Calculated properties

GaSb0.889P0.111 (F-43m), random alloy
functional: r2SCAN+rVV10
average volume per atom: 27.4 Å3/atom

Sr₈AuN₄ (R3̄m)
functional: DFT (LDA)
average volume per atom: 26.2 Å3/atom

Ti2PdCu2 (Immm)
functional: DFT (r2SCAN)
average volume per atom: 14.1 Å3/atom

monoclinic CsHSO₄
functional: DFT (r2SCAN)
average volume per atom: 16.6 Å3/atom
experiment: volume 16.34 Å³/atom (diffraction)

2H-NbSe₂ (P6₃/mmc)
functional: r2SCAN+rVV10
average volume per atom: 22.4 Å3/atom
experiment: volume 21.44 Å³/atom (diffraction)

TaSn₂ (P6₂22)
functional: PET-OMAD-S (machine-learned potential)
average volume per atom: 20.1 Å3/atom
experiment: TaSn2 (Fddd): volume 22.04 Å³/atom (diffraction)

Ti2NbAu (P4/mmm)
functional: DFT (r2SCAN)
average volume per atom: 17.0 Å3/atom

Pt₂Cu (Fd3̄m)
functional: EAM (force field)
average volume per atom: 14.5 Å3/atom

SrAl₄O₇ (C2/c)
functional: DFT (r2SCAN)
average volume per atom: 13.1 Å3/atom
experiment: volume 13.03 Å³/atom (diffraction)

CaH₂P₄O₁₂ (P2₁/c)
functional: DFT (r2SCAN)
average volume per atom: 12.9 Å3/atom
experiment: volume 12.79 Å³/atom (diffraction)

Al3GaO6 (Pc), -2% uniaxial strain along [010]
functional: DFT (r2SCAN)
average volume per atom: 8.5 Å3/atom

Pd₁₀Au₂SeS (I4/mmm), +1% strain applied along the [001] axis
functional: DFT (r2SCAN)
average volume per atom: 16.0 Å3/atom

MnFe₂ (Cmcm), ε_biax = +2.4% in the (100) plane
functional: MEAM (force field)
average volume per atom: 12.3 Å3/atom

AlTi (C2/m)
functional: SevenNet-0 (machine-learned potential)
average volume per atom: 17.9 Å3/atom

CaLaIr4 (F-43m)
functional: DFT (r2SCAN)
average volume per atom: 18.5 Å3/atom

KNdW₂O₈ (C2/m)
functional: DFT (r2SCAN)
average volume per atom: 14.0 Å3/atom
experiment: volume 13.91 Å³/atom (diffraction)

InSn₃Sb (C2/m)
functional: r2SCAN+rVV10
average volume per atom: 34.9 Å3/atom

MgGeO₂(OH)₂ (Fdd2)
functional: HSE06+D3
average volume per atom: 7.6 Å3/atom

ZnCdS2 (I-42d)
functional: DFT (r2SCAN)
average volume per atom: 22.3 Å3/atom

TaV5Rh2 (P-4m2)
functional: DFT-PBEsol
average volume per atom: 13.8 Å3/atom

LaV3Sb4 (Cm)
functional: DFT (r2SCAN)
average volume per atom: 22.2 Å3/atom

InGa6As6Sb (R3m)
functional: DFT (LDA)
average volume per atom: 23.6 Å3/atom

Hf₂InN (R3m)
functional: PET-OMAD-S (machine-learned potential)
average volume per atom: 16.5 Å3/atom

Sr₄RhAg₃ (R3̄m)
functional: PET-MAD-S 1.6 (machine-learned potential)
average volume per atom: 27.5 Å3/atom